- SrCuAu4Ga2 (space group R-3m): r2SCAN absorption of a small sphere in water (400 to 700 nm) 22 μm²/μm³, absorption of a small sphere in water (700 to 1350 nm) 2.7 μm²/μm³
- AgAlF5 (space group Immm): r2SCAN mean Bader charge (Ag) 1.38 e, mean Bader charge (Al) 2.65 e, mean Bader charge (F) -0.81 e
- Cs2CrPu3O12 (space group R-3m): r2SCAN electron density of states mass 2.4 m_e, effective density of conduction states at 300 K 9.1e+19 per cm³, distance to the next conduction band of its spin 0.06 eV, distance to the conduction bottom of the other spin 0.68 eV, hole mass 3.7 m_e, hole density of states mass 3.0 m_e
- InPd2Mg (space group Cmcm): r2SCAN states at the Fermi level 0.35 per eV per atom
- ordered Sn0.5Ge0.5Se0.75Te0.25 (space group Pm): r2SCAN hole mass (harmonic mean over directions) 0.365 m_e
- CdAgPO4 (space group I-4): r2SCAN hole mass (harmonic mean over directions) 3.457 m_e
- film of TiO2 (100) [P42/mnm] on LaP (100): r2SCAN+rVV10 work of separation 0.58 J/m², shortest distance across 2.50 Å, interface dipole 1.08 eV
- CdCN2 (space group R-3m), biaxial ε∥ = -1.6%, (0001) plane: r2SCAN volume 13.0 Å³ per atom; vs observed: unstrained CdCN2 (R-3m): volume = 13.10 Å³/atom (diffraction)
- ZnCsP (space group P-6m2): r2SCAN+D3(BJ) hole mass (harmonic mean over directions) 0.263 m_e
- Sn8Zn7CuAs16 (space group I-4): HSEsol density 5.65 g/cm³, energy above competing phases 16 meV/atom
- IrCoZr4 (space group I422): r2SCAN states at Fermi level with spin-orbit coupling 0.95 per eV per atom, cohesive energy with spin-orbit coupling 6.01 eV/atom
- V2ZrCaO8 (space group I-4m2), Vac_{Ca}, growth conditions giving the lowest defect formation energy: r2SCAN with HSE06 band edges (remark: further charges may be stable) formation energy with Fermi level in mid gap 3.29 eV
- 4H-SiC, F_{i}–Mg_{Si} center: HSE06 (remark: another spin is within 0.1 eV) net spin moment (charge +1) 2 μB
- Ba3P2O8 (space group R-3m), La_{Ba}, 3a site at (0, 0, 0): r2SCAN with HSE06 band edges zero phonon line (hole capture at charge -3) 5.63 eV, relaxation energy (hole capture at charge -3) 1.22 eV, mean phonon energy (hole capture at charge -3) 57 meV, lower bound on the Huang Rhys factor (hole capture at charge -3) 21.6, classical barrier to nonradiative capture (hole capture at charge -3) 3.97 eV, emission peak if radiative (hole capture at charge -3) 4.41 eV
- InS (space group Pnnm): r2SCAN lattice constant a 4.693 Å, lattice constant b 10.67 Å, lattice constant c 3.963 Å; vs observed: a = 4.451, b = 10.65, c = 3.946 Å (orthorhombic, single crystal, 275 K, single-crystal X-ray diffraction, on the paper's own axes)
- ScZrPd3 (space group C2/m): r2SCAN unscreened plasma energy of free electrons 3.28 eV, least unscreened plasma energy over polarisations 2.93 eV, lowest plasmon 10.44 eV, sunlight absorbed by an opaque piece 48 %, daylight through a 10 nm film 35 %, width of hyperbolic range 0.00 eV
- C8H10FeO4 (space group P-1): r2SCAN+rVV10 shifted to the HSE06 gap computed onset above band gap 0.00 eV
- Ti5Fe7O18 (space group P1): HSE06 computed least direct gap 1.01 eV
- Pnma Ba3GeO(010) on R-3 BaSnF6(10-10): r2SCAN+rVV10 work of separation 2.03 J/m², shortest distance across 2.51 Å, interface dipole -0.983 eV
- VLi2F6 (space group P42/mnm): r2SCAN+U formation energy -3.15 eV per atom
- Cu2La2O5 (space group P42/m), T/K = 600: r2SCAN lattice thermal conductivity within one 100 nm grain (a) 2.5 W/(m K), lattice thermal conductivity within one 100 nm grain (b) 2.5 W/(m K), lattice thermal conductivity within one 100 nm grain (c) 3.0 W/(m K)
- Ac2NTeI (space group C2/m): PET-MAD-S 1.6 (machine-learned potential) elastic Debye temperature 159.4 K
- MgZnIn2F6 (space group Fm-3m): r2SCAN + spin-orbit coupling r2SCAN gap with the coupling 3.01 eV
- Bi2TlTe4 (space group R-3m): r2SCAN+rVV10 shear modulus 6 GPa, Young's modulus 17 GPa
- C28H20Fe2N4O20Sr (space group P-1): r2SCAN+rVV10 shifted to the HSE06 gap onset of direct absorption at 1 per μm 3.62 eV, computed onset above band gap 0.12 eV, onset of direct absorption at 10 per μm 4.84 eV, direct absorption at 589 nm 0.00 per μm, efficiency of an ideal solar cell 0.5 μm thick by direct absorption 0.5 %
- Cu11Sr (space group I41/amd): r2SCAN interband ε2 (3 eV) 8.5, interband ε2 (5 eV) 3.8
- ordered ZrAs0.25P0.75 (space group R-3m): r2SCAN formation energy -1.46 eV per atom
- Pt2Pd4La2Si (space group I4/mmm): r2SCAN mean Bader basin volume (La) 19.3 Å³, mean Bader basin volume (Pd) 19.1 Å³, mean Bader basin volume (Pt) 22.6 Å³, mean Bader basin volume (Si) 9.8 Å³
- Lu7YO12 (space group I212121), at 300 K: r2SCAN cubic forces at classical thermal displacements percent of harmonic 14, four phonon percent of heat carrying phonons scattering 2, tunnelling percent of conductivity 5
- MnYC2 (space group P63/mmc), neutral V_{Mn}, 32-site supercell: r2SCAN mean outward shift of the defect site's first shell of neighbours 0.055 Å, largest shift of a host atom 0.076 Å
- K3Sr2WO6 (space group P-1): r2SCAN+U effective density of valence states at 300 K 1.5e+21 per cm³, distance to the next valence band of its spin 2.30 eV, distance to the valence top of the other spin 2.31 eV
- SrO (space group P63/mmc): HSE06+BSE median energy of the optical transitions 7.861 eV